Calculations on C20H12Cl4N2O2 [P-1] with r2SCAN yield a bandgap (r2SCAN, SOC not included) of 3.45 eV. With r2SCAN, we obtain for the gallium aluminum oxide GaAlO3 [Pna21] a bandgap (r2SCAN, SOC not included) of 4.17 eV. As measured, GaAlO3 (alloy, R-3c) has a band gap of 6.45 eV (film, XPS energy-loss onset). Calculations on MgB12C2 [C2/c] with r2SCAN yield a bandgap (r2SCAN, SOC not included) of 2.67 eV. Calculations on Li5AuO4 [C2/m] with r2SCAN yield a bandgap (r2SCAN, SOC not included) of 2.44 eV. Calculations on KHf2As3O12 [R-3c] with r2SCAN yield a bandgap (r2SCAN, SOC not included) of 5.06 eV. Calculations on the gold scandium telluride AuScTe2 [P-421m] with r2SCAN yield a bandgap (r2SCAN, SOC not included) of 0.33 eV. Calculations on C4H4Al2Br6N2 [P21/c] with r2SCAN yield a bandgap (r2SCAN, SOC not included) of 2.15 eV. Calculations on AgPdI3O9 [P-1] with r2SCAN yield a bandgap (r2SCAN, SOC not included) of 1.87 eV.